DFT results

Ga2ZnAuBa (No. 119) by LDA → density of states within about 0.2 eV of the Fermi level 0.608 states/eV per atom
C15 Al2Y by HSE06+D3 → isotropic shear modulus 77.6 GPa, isotropic Young's modulus 182 GPa, isotropic Poisson's ratio 0.173, elastic constant C11 210 GPa, elastic constant C12 34.3 GPa, elastic constant C13 34.3 GPa [experiment: C11 171 GPa]
LaNiAs2 (P4/nmm), (100) surface, 7.9 Å film by HSE06 → calculated band gap 0.00 eV
AlPdBa2 (No. 160) by r2SCAN+rVV10 → reflectance (450 nm) 49 %, reflectance (550 nm) 60 %, reflectance (633 nm) 63 %, reflectance (650 nm) 63 %
NpKH2F8 (No. 2) by HSE06 → calculated band gap 3.66 eV
MgCd7S5Se3 (P3m1) by PBEsol → hole mass (harmonic mean over directions) 0.316 m_e
VFe2 (I4/mmm) by r2SCAN+SOC → orbital moments (spins along c, V) -0.023 μB, orbital moments (spins along a, V) -0.026 μB
GaIrSr3 (No. 59) by r2SCAN → absorption of a small sphere in water (400 to 700 nm) 25 μm²/μm³, absorption of a small sphere in water (700 to 1350 nm) 8.7 μm²/μm³
PdBaGe3 (No. 107) by PBEsol → resistivity at 300 K 18.7 μΩ cm
WLaN3 (No. 161) by HSE06+D3 → calculated band gap 1.92 eV [experiment: band gap 1.2 eV (powder)]
Ti6FeRh (I4/mmm) by r2SCAN → resistivity times mean free path along worst axis 16.4 ×10⁻¹⁶ Ω m², spin polarisation of current 6 %
InLi4AsO6 (No. 5), As_In by HSE06 (remark: further charges may be stable) → transition level above valence band (+2/0) 3.11 eV, transition level below conduction band (+2/0) 1.78 eV
TbLaNBr3 (No. 12) by r2SCAN+rVV10 → mean electron mass 1.60 electron masses
GaMnCrC (No. 186) by r2SCAN → electrons per atom (filled shells, Cr 3d) 5.1, band centre from the Fermi level (filled shells, Cr 3d) -2.58 eV, electrons per atom (filled shells, Mn 3d) 5.6, band centre from the Fermi level (filled shells, Mn 3d) -3.05 eV, electrons per atom (filled shells, Ga 4s) 1.2, band centre from the Fermi level (filled shells, Ga 4s) -6.68 eV
SrCaO4 (No. 5) by r2SCAN+rVV10 → bulk modulus 95 GPa
Sc2P (No. 129) by r2SCAN → density of states within about 0.2 eV of the Fermi level 0.719 states/eV per atom, Drude plasma energy (mean over directions) 3.141 eV, Drude plasma energy (in the basal plane) 3.723 eV, Drude plasma energy (along c) 1.369 eV, resistivity times mean free path, ρλ (mean over directions) 16.45 10⁻¹⁶ Ω m², resistivity times mean free path, ρλ (in the basal plane) 11.74 10⁻¹⁶ Ω m²
La4CTe (No. 15) by r2SCAN → states at the Fermi level per eV per atom of its element (La 5d) 0.80, states at the Fermi level per eV per atom of its element (La 4f) 0.073, states at the Fermi level per eV per atom of its element (C 2p) 0.13, states at the Fermi level per eV per atom of its element (Te 5s) 0.016, states at the Fermi level per eV per atom of its element (Te 5p) 0.064
CdS2O3·2H2O (P21/c), (100) surface by r2SCAN+rVV10 → surface ionization energy 7.11 eV
Cu3MnTe2S2 (Cmm2) by r2SCAN → elastic constant (C44) 16.2 GPa, elastic constant (C55) 16.8 GPa, elastic constant (C66) 18.8 GPa
double perovskite ReDyBa2O6 by HSE06 (remark: 4f levels left out) → calculated band gap 0.74 eV
Ba2SnSe2S2 (P21/m), electrons by r2SCAN+SOC → highest power factor over relaxation time (with a coefficient of at least 100 microvolt per K, 300 K) 3.4 ×10¹⁰ W/(m K² s)
RaAs3 (C2/m) by r2SCAN+rVV10 → nearest neighbours (As–As) 2.45 Å, nearest neighbours (Ra–As) 3.35 Å
cubic Laves phase Cr2Hf(110) surface, top layer a half-occupied layer of Cr, then HfCr by r2SCAN → outer atoms move out from slab middle (Cr) 0.09 Å
Pb2SeTe (No. 227) by HSE06 → calculated band gap 1.00 eV [experiment: PbSe0.5Te0.5 (alloy, Fm-3m): band gap 0.3 eV (300 K, optical gap)]
SnFeAg2S4 (No. 42), ε_biax = -2% in the (001) plane by PBEsol → largest spin moment on one atom 3.011 μB, energy relative to the unstrained cell 3.420 meV/atom, mean in-plane stress, positive in tension -1.225 GPa
cubic ZrMgF6 by PBEsol → energy of formation -3.69 eV per atom
hexagonal La2O3, Ge_La-Hf_La pair by HSE06 (remark: the host may rearrange around Ge_La–Hf_La(0)) → net spin moment (charge 0) 0 μB
BeSiSb2 (No. 122) by r2SCAN+SOC (remark: The undoped crystal's own electrons and holes change the coefficient by 10 μV/K or more up to 10¹⁸ per cm³ at 600 K and up to 10¹⁹ at 900 K, and the second set's often at heavier doping and lower temperature too. Those values hang on the gap, and on giving electrons and holes the same relaxation time. r2SCAN usually makes a gap too narrow. HSE06 gives these bands a gap of 0.73 eV) → undoped conductivity over relaxation time (a, 300 K) 0.00034 ×10¹⁸ per Ω m s, undoped conductivity over relaxation time (a, 600 K) 0.069 ×10¹⁸ per Ω m s, undoped conductivity over relaxation time (a, 900 K) 0.53 ×10¹⁸ per Ω m s, undoped conductivity over relaxation time (c, 300 K) 0.00028 ×10¹⁸ per Ω m s, undoped conductivity over relaxation time (c, 600 K) 0.058 ×10¹⁸ per Ω m s, undoped conductivity over relaxation time (c, 900 K) 0.46 ×10¹⁸ per Ω m s
epsilon-InSe by r2SCAN and r2SCAN+rVV10 → refractive indices for light polarised (across c) 2.710, refractive indices for light polarised (along c) 2.645
CaSr2BaTe4 (No. 65) by r2SCAN → lattice constant a 9.501 Å, lattice constant b 13.43 Å, lattice constant c 4.745 Å, density 4.734 g/cm³, mean distance to the nearest neighbour 3.301 Å
C13H13F3O3S (No. 9) by r2SCAN+rVV10 → energy above hull 268 meV/atom, cohesive energy 4.78 eV/atom, density 1.53 g/cm³
C10H16O5 (No. 2) by HSE06 → calculated band gap 5.81 eV